Simulation summary

At the r2SCAN level, AgMg5Y (Cmcm) shows a V/N of 22.8 A^3/atom.
According to r2SCAN, Be5Co6Si (Cmmm) has a V/N of 8.8 A^3/atom.
According to rVV10, WTaSe3S (Pm) has a V/N of 21.3 A^3/atom.
According to r2SCAN+rVV10, RhSr3C3P2N (Pm) has a V/N of 21.1 A^3/atom.
At the r2SCAN+rVV10 level, NpRhRbS3 (P21/m) shows a V/N of 26.1 A^3/atom.
At the HISS level, PtRh2Sc3 (P4/mmm) (-2% equibiaxial strain in (001)) (remark: doubtful: the k-mesh, or the interpolation on it, may be too coarse) shows a V/N of 16.4 A^3/atom.
At the MS1 level, CdSrOSe (P63mc) shows a V/N of 23.6 A^3/atom.
At the r2SCAN level, TiNiSi-type PtTiGe shows a V/N of 15.6 A^3/atom.
At the r2SCAN level, Ti3HfC2Se2 (P3m1) shows a V/N of 14.1 A^3/atom.
At the r2SCAN level, Pd4VHf2As4 (Pm) shows a V/N of 17.3 A^3/atom.
According to HSE06, Sr5Al6O14 (Cmc21) has a V/N of 13.9 A^3/atom.
In the lab, Rb2Cu2Si8O19 (P21/m) shows a volume of 15.23 Å³/atom (diffraction). At the r2SCAN+U level, Rb2Cu2Si8O19 (P21/m) shows a V/N of 15.3 A^3/atom.
According to MACE-MPA-0 (machine-learned potential), In2AgNi2 (P3m1) has a V/N of 17.7 A^3/atom.
Experimentally, Na5TbMo4O16 (I41/a) has a volume of 14.33 Å³/atom (diffraction). According to r2SCAN, Na5TbMo4O16 (I41/a) has a V/N of 14.2 A^3/atom.
According to r2SCAN, ScMn2Pd9 (P4/mmm) has a V/N of 15.1 A^3/atom.
According to r2SCAN, Mn3Hf2Si (P63/mmc) has a V/N of 15.1 A^3/atom.
According to r2SCAN, PuZn3Cs2F12 (R-3m) has a V/N of 16.5 A^3/atom.
According to PBEsol, Zn2HgMgTe3Se (Cm) has a V/N of 29.2 A^3/atom.
According to r2SCAN+rVV10, TcMgBr6 (P-31m) has a V/N of 29.3 A^3/atom.
In the lab, MoB (I41/amd) shows a volume of 10.23 Å³/atom (diffraction). According to r2SCAN+D3(BJ)-ATM, orthorhombic molybdenum monoboride has a V/N of 10.2 A^3/atom.
According to r2SCAN, Rh3FeMo6N2 (P21) has a V/N of 12.9 A^3/atom.
According to r2SCAN, GaLa2Ca (Cmcm) has a V/N of 34.0 A^3/atom.
At the r2SCAN level, Pd4Au3Al (I4/mmm) shows a V/N of 15.7 A^3/atom.
At the HSE06 level, Pb4ZnSe5 (R-3m) shows a V/N of 27.0 A^3/atom.